DFT results

Q: What does r²SCAN+rVV10 give for melt-quenched amorphous Ge-Te-Se (36 at.% Te and 17 at.% Se, balance Ge) (remark: a learned potential made the glass)?
A: The harmonic specific heat at 500 K is 0.263 J g⁻¹ K⁻¹ and the harmonic specific heat at 600 K is 0.264 J g⁻¹ K⁻¹.

Task: estimate the DFT (r2SCAN) result for a neutral vacant nickel site (Va_Ni) in cubic Laves phase Ni2Zr (Ni-rich growth conditions).
Answer: formation enthalpy 2.57 eV

Task: estimate the DFT (r2SCAN) result for Mo6SnSe8 in R-3, rhombohedral.
Answer: E_form -0.57 eV per atom

Task: estimate the hybrid DFT (HSE06) result for Au5Sb in C2/m, monoclinic.
Answer: calculated E_gap 0.00 eV

Task: estimate the r²SCAN+rVV10+SOC result for BaMgAg in P4/nmm.
Answer: calculated E_gap 0.00 eV

As measured, Sc2Te3 (Fddd) has a volume of 29.41 Å³/atom (298 K, diffraction).
Task: estimate the r²SCAN+rVV10 result for Sc2Te3 (scandium(III) telluride) in P21/m, monoclinic.
Answer: cell volume per atom 30.0 Å^3/atom

Q: What does hybrid DFT (HSE06) give for the (10-10) face of SrRa2Po3 in P-3m1, trigonal (t_film = 8.7 Å)?
A: The calculated E_gap is 1.65 eV.

Q: What does DFT (r2SCAN) give for Ir6NiCr in P4/mmm, tetragonal?
A: The L* (CIELAB colour) is 87, the CIELAB a* is 1, the colour coordinate b* is -2 and the CIE 1976 a,b chroma is 2.